triclinic C8H8Cl2O4S [#2] by r2SCAN+rVV10 -> shortest H–O bond length 1.01 Å, shortest C–H bond length 1.09 Å, shortest C–O bond length 1.19 Å, C–C nearest-neighbor distance 1.51 Å, shortest C–Cl bond length 1.75 Å, shortest C–S bond length 1.81 Å
Ga4Te3Se [P3m1] by MACE-MPA-0+D3(BJ) (machine-learned potential) -> lowest zone-centre optic mode frequency (negative when imaginary) 23.44 cm-1
tetragonal calcium rhodium tin antimonide (Ca2Rh4SnSb3) [#115] by r2SCAN -> ħω_p (intraband, unscreened) 3.73 eV, smallest principal Drude plasma energy ħω_p 2.64 eV, energy of the lowest-lying plasmon 15.42 eV, −Re(ε)/Im(ε) at a wavelength of 633 nm 0.48, opaque-surface solar absorptance α_sol 41 %, fraction of daylight transmitted by a 10-nm-thick film 41 %
Pd3Ti3Ge2Si, (10-10) thin film, about 11 Å thick (on the ordered crystal's own axes), with Sn for the outermost Ge by PBEsol -> average nearest-neighbor distance ⟨dNN⟩ 2.534 Å, separation of the outermost nuclei along the surface normal 10.37 Å, distance from a substituted site to the nearest host atom in the film 2.636 Å
monoclinic C12H8N2O4Pd [#14] by r2SCAN+rVV10 -> shortest H–C bond length 1.08 Å, shortest C–O bond length 1.23 Å, shortest N–C bond length 1.33 Å, shortest N–Pd bond length 1.99 Å
tetragonal La2CoGaSn intermetallic [#123] by r2SCAN -> DOS(EF) 0.48 per eV per atom
Zr3NiPt2ZnAl2 [Amm2] by r2SCAN (remark: metallic, and in good metals electrons carry most of the heat) -> B/G 3.08, longitudinal speed of sound 4.99 km/s, transverse sound velocity 2.37 km/s, mean sound speed 2.67 km/s, θ_Debye 309 K, minimum lattice thermal conductivity κ_min 0.82 W/(m K)
tetragonal thallium gold sulfide (TlAuS2) [#122], (213) surface by r2SCAN+rVV10 (remark: perhaps lowered by a distortion) -> surface energy σ 0.25 J/m²
layered perovskite MgK2F4 by r2SCAN -> F_vib(50 K) 44 meV/atom, F_vib(100 K) 42 meV/atom, F_vib(200 K) 28 meV/atom, F_vib(298 K) 5 meV/atom, F_vib(600 K) -105 meV/atom, F_vib(1000 K) -311 meV/atom
KNiPO4·H2O [Pmn21] by r2SCAN+U -> c-axis hole mass mh,c 6.4 m_e, effective mass of holes in the a direction 46 m_e
cubic HfFeIrAl intermetallic [#216], at 600 K by r2SCAN -> phonon frequency at which cumulative κ_lat reaches 50% of the total 82 cm-1, phonon frequency at which cumulative κ_lat reaches 90% of the total 139 cm-1
monoclinic Ag2Zn8Al3 intermetallic [#10] by r2SCAN -> orbital-resolved DOS at EF for Ag 4d (eV⁻¹ per Ag atom) 0.034, orbital-resolved DOS at EF for Zn 3d (eV⁻¹ per Zn atom) 0.008, orbital-resolved DOS at EF for Al 3p (eV⁻¹ per Al atom) 0.33
elpasolite BiNaCs2F6, (111) surface, half a plane of Na termination above CsF3, from the bulk band edges by HSE06 -> E_vac − E_CBM -0.45 eV
Ca3Ag8Zn3 [Immm] by r2SCAN -> orbital-resolved DOS at EF for Ca 3d (eV⁻¹ per Ca atom) 0.47, orbital-resolved DOS at EF for Ag 4d (eV⁻¹ per Ag atom) 0.034, orbital-resolved DOS at EF for Zn 3d (eV⁻¹ per Zn atom) 0.006
zircon-type HfSiO4, P_i diffusion, +5 charge state by RPA+ on HSE06's orbitals (remark: r2SCAN's barrier changed by -0.31 eV from the smaller supercell to the larger, so it may not be converged in the cell's size; In r2SCAN a form with the displaced host atom further from the guest, or the host further rearranged, lies up to 0.6 eV below the lowest compact form; r2SCAN's value in the smaller cell, where this and the later corrections are taken, differs from the larger cell's by 0.31 eV; this method missed its lab check) -> migration energy Em parallel to [0 0 1] 1.47 eV
monoclinic yttrium niobium oxide (Y5Nb2O12) [#12] by r2SCAN -> mean phonon frequency ⟨ω⟩ for Y atoms 186 cm-1, mean phonon frequency ⟨ω⟩ for Nb atoms 235 cm-1, mean phonon frequency ⟨ω⟩ for O atoms 416 cm-1
trigonal magnesium tin nitride (MgSnN2) [#156] by HSEsol -> calculated lowest direct bandgap 0.658 eV [expt.: MgSnN2 (alloy, Fm-3m): band gap 2.3 eV]
CaHBr [P4/nmm] by HSE06 -> calculated bandgap in the monolayer limit 5.40 eV
monoclinic magnesium vanadium bromide (MgV2Br6) [#12] by r2SCAN+U+rVV10 -> electron effective mass along [010] 1.5 m_e, effective electron mass at 2° to the a direction 2.9 m_e, electron effective mass in a direction tilted 2 degrees from the perpendicular to the ab plane 39 m_e
Mn5Si0.75Ge2.25 [P63/mcm], random alloy by r2SCAN -> mean magnitude of ms(Mn) inside atomic spheres 3.08 μ_B, mean magnitude of ms(Ge) inside atomic spheres 0.17 μ_B, mean magnitude of ms(Si) inside atomic spheres 0.19 μ_B
rhombohedral B4C, (10-11) surface, half a plane of B termination above C and, on the other side, half a plane of B termination above B and 2 B by r2SCAN -> mean specific surface energy 3.09 J/m², mean direction-averaged surface stress (tensile positive) 1.7 N/m
film of AuZn(100) on tetragonal barium titanate (100) by r2SCAN+rVV10 -> minimum distance across the interface d_min 2.02 Å, interface dipole (ID) -0.04 eV
NiAs-type MgTe, +4.5% biaxial strain in the (0001) plane by M06-SX -> CBM effective mass 0.27 m_e
Nb7Ru6B8 [P6/m] by r2SCAN -> Vzz(Ru) 7.39 ×10²¹ V/m², EFG asymmetry parameter η at the Ru site 0.92, Ru NQCC (absolute value) 82.2 MHz, maximum ruthenium nuclear quadrupole resonance (NQR) frequency 22.0 MHz